Calculated properties

| Compound | Symmetry | Case | Functional | Result | measured |
|---|---|---|---|---|---|
| Cr4BeCuS8 | F-43m | - | r2SCAN meta-GGA | plasma frequency 1.19 eV; root mean square (RMS) electron velocity on the Fermi surface 1.36 ×10⁵ m/s; ρ_0 × λ 52.4 ×10⁻¹⁶ Ω m²; transport spin polarization P_t 98 % | - |
| tetragonal calcium tungsten oxide | - | -1% [001] uniaxial strain | r2SCAN meta-GGA | atomic volume 13 Å3/atom | unstrained CaWO4 (I41/a): volume = 13.04 Å³/atom (298 K, diffraction) |
| C18H24CuN2O12 | P-1 | - | r²SCAN+rVV10 | elastic constant C45 7.1 GPa; elastic constant C46 -1.7 GPa; elastic constant C56 -3.0 GPa | - |
| LiCsTeI6 | P312 | - | r²SCAN+rVV10 | cesium electric field gradient (V_zz) -4.89 ×10²¹ V/m²; η of the EFG at Cs 0.00; magnitude of C_Q(Cs) 0.405 MHz; highest Cs NQR frequency 0.087 MHz; lithium electric field gradient (V_zz) 0.00 ×10²¹ V/m²; tellurium electric field gradient (V_zz) -0.118 ×10²¹ V/m² | - |
| K2Cs2OI2 | I4/mmm | - | r2SCAN meta-GGA | lowest optical-branch frequency at the BZ center (negative for an imaginary mode) 31.67 cm^-1 | - |
| ZnMg2SeS2 | Cmc21 | - | HSE06 hybrid DFT | calculated direct band gap 3.78 eV; calculated E_g^SOC 3.71 eV; calculated density 3.11 g/cm3; decomposition energy (negative if stable) 29 meV atom⁻¹ | - |
| antifluorite Mg2Sn | Fm-3m | - | MS2 | DOS near E_F (about ±0.2 eV) 0.060 states/eV per atom | - |
| Cd4TeSe3 | P-43m | - | HSE06 + SOC | intrinsic thermopower at 900 K with a scattering rate proportional to the density of states -668 uV/K | - |